First-principles data

LiAlSi5 (Cmc21), (001) surface / r²SCAN (remark: may be polar) / surface energy: 0.77 J/m²
I4LiRh (C2/m, No. 12) / r2SCAN+rVV10 shifted to the HSE06 gap / refractive index at long wavelengths: 2.76 / electronic permittivity: 7.63 / refractive index at 589 nm: 3.76 / birefringence at long wavelengths: 0.086 / birefringence at 589 nm: 0.309 / onset of direct absorption at 1 per μm: 1.90 eV
Au2BaSi (Pm, No. 6) / r²SCAN / mean interband ε2 from 800 to 2500 nm: 18
monoclinic HfO2 (P21/c), Ba on Hf's site next to In on Hf's site / HSE / binding energy (positive if they attract) (Fermi level at mid-gap): -0.12 eV / binding energy (positive if they attract) (Fermi level at the conduction band's bottom): -0.12 eV
CuFeIrO6 (C2/c, No. 15) / r2SCAN+U / largest spin moment within a sphere: 3.43 μB / best other order less best altermagnet: -10 meV per magnetic atom
CuLa2LiO2S2 (P-4m2, No. 115), -1.6% biaxial strain parallel to (100) / r2SCAN+D4 / static dielectric constant: 16.9
stannite Cu2S4SiZn (I-42m, No. 121), vacant copper site (VCu) / r2SCAN with HSE06 band edges / transition level above valence band (0/-1): 0.15 eV / transition level below conduction band (0/-1): 2.39 eV
chalcopyrite CuGaS2 (I-42d) / GGA-PBEsol / elastic constant C33: 119.7 GPa / elastic constant C44: 52.47 GPa / Poisson's ratio (Hill average): 0.310 / longitudinal speed of sound in a polycrystal: 5.551 km/s / transverse speed of sound in a polycrystal: 2.913 km/s / elastic Debye temperature: 368.2 K [measured: Debye temperature 356 K (T to 0 K limit)]
Ir2La5Pt2 (Cmce, No. 64) / r²SCAN / mean Bader charge (La): 1.39 e / mean Bader charge (Ir): -1.77 e / mean Bader charge (Pt): -1.70 e
Co2InNi3 (P21/m, No. 11) / r²SCAN / density: 9.09 g/cm³ / energy above competing phases: 44 meV/atom / cohesive energy: 4.35 eV/atom / states at Fermi level: 0.59 per eV per atom
Ba2CuAl (Amm2) / r²SCAN / plasma frequency: 2.40 eV / rms Fermi velocity: 3.34 ×10⁵ m/s / resistivity times mean free path: 30.1 ×10⁻¹⁶ Ω m² / lowest plasma frequency: 1.78 eV / highest plasma frequency: 2.92 eV / resistivity times mean free path along best axis: 20.8 ×10⁻¹⁶ Ω m²
Co3GaAl2 (I4/mmm), I4/mmm order with 67% unlike pairs / WC (remark: doubtful: it includes the strain energy of another functional's geometry) / formation energy: -0.51 eV per atom
Ag2CdGeS4 (Pna21, No. 33), (100) face, outermost layer AgCdS2, subsurface GeS, from the bulk band edges / r²SCAN / surface electron affinity: 4.76 eV
Cr4IrRh (F-43m, No. 216) / r²SCAN (remark: metallic, and in good metals electrons carry most of the heat) / bulk over shear modulus: 2.02 / longitudinal sound speed: 6.46 km/s / transverse sound speed: 3.53 km/s / mean sound speed: 3.94 km/s / Debye temperature: 510 K / minimum lattice thermal conductivity: 1.4 W/(m K)
GaIn10Sn4 (I4/m, No. 87) / r²SCAN / permittivity at 633 nm (ε1): -13 / permittivity at 633 nm (ε2): 19
CsNpPo2 (P63/mmc, No. 194) / r2SCAN+rVV10 / cohesive energy: 3.82 eV/atom / density: 7.51 g/cm³
Ce4O10U (I4/m, No. 87) / r2SCAN+U / net magnetic moment: 0.13 μB per atom
In0.938V0.062N (P63mc, No. 186), randomly substituted solid solution / r²SCAN / formation energy: -0.14 eV per atom
BaRhSn (P213, No. 198) / r²SCAN / plasma frequency: 2.98 eV / rms Fermi velocity: 3.50 ×10⁵ m/s / resistivity times mean free path: 21.2 ×10⁻¹⁶ Ω m²
LaPdRhSn2 (P4/nmm, No. 129) / r²SCAN / states at Fermi level with spin-orbit coupling: 0.49 per eV per atom
KSn(SO4)F (P-1) / r²SCAN / volume: 16.6 Å³ per atom [measured: volume 16.49 Å³/atom (diffraction)]
FeSi-type CrSi, (111) face, outermost layer Cr, subsurface 3 Si and, on the other side, outermost layer Si, subsurface 3 Cr / r²SCAN / mean surface energy: 2.09 J/m² / mean tensile surface stress averaged over directions: 0.6 N/m
CeLi5Te4 (Immm, No. 71) / r2SCAN+rVV10 / energy above hull: 49 meV/atom / cohesive energy: 3.52 eV/atom / density: 4.16 g/cm³ / formation energy with spin-orbit coupling: -1.262 eV/atom
ZnAl2S4 (Fd-3m) / r²SCAN / vibrational free energy (50 K): 49 meV/atom / vibrational free energy (100 K): 47 meV/atom / vibrational free energy (200 K): 37 meV/atom / vibrational free energy (298 K): 17 meV/atom / vibrational free energy (600 K): -83 meV/atom / vibrational free energy (1000 K): -274 meV/atom
Cd2GeTe4 (I-4) / GGA-PBEsol / lowest optical phonon at the zone centre (negative if imaginary): 42.36 cm⁻¹
orthorhombic Ba2O4Si / r²SCAN / elastic constant (C44): 22.2 GPa / elastic constant (C55): 43.4 GPa / elastic constant (C66): 45.6 GPa
D88 Si3Zr5 / HSE12 / density of states within about 0.4 eV of the Fermi level: 0.331 states/eV per atom
CsF8In2Mo (P-1, No. 2) / HSE / calculated least direct gap: 3.57 eV
InLaRh2 (P4/mmm, No. 123) / r²SCAN / states at the Fermi level per eV per atom of its element (La 5d): 0.12 / states at the Fermi level per eV per atom of its element (La 4f): 0.025 / states at the Fermi level per eV per atom of its element (Rh 4d): 0.16 / states at the Fermi level per eV per atom of its element (In 5s): 0.10 / states at the Fermi level per eV per atom of its element (In 5p): 0.23
LiMnPaSe4 (Imma) / r2SCAN+rVV10 / Neel temperature: 28 K / mean field temperature: 42 K / Curie Weiss temperature: -53 K / magnon bandwidth: 4.6 meV / fastest magnon speed: 3.5 km/s / slowest magnon speed: 2.4 km/s
KPuGeO5 (C2/c) / r2SCAN+U / energy above hull: 67 meV/atom / density: 5.83 g/cm³
Tm2Au2In (P4/mbm) / r²SCAN / unscreened plasma energy of free electrons: 4.24 eV / least unscreened plasma energy over polarisations: 3.18 eV / lowest plasmon: 11.86 eV / plasmonic quality −ε1/ε2 at 633 nm: 0.59 / sunlight absorbed by an opaque piece: 36 % / daylight through a 10 nm film: 36 %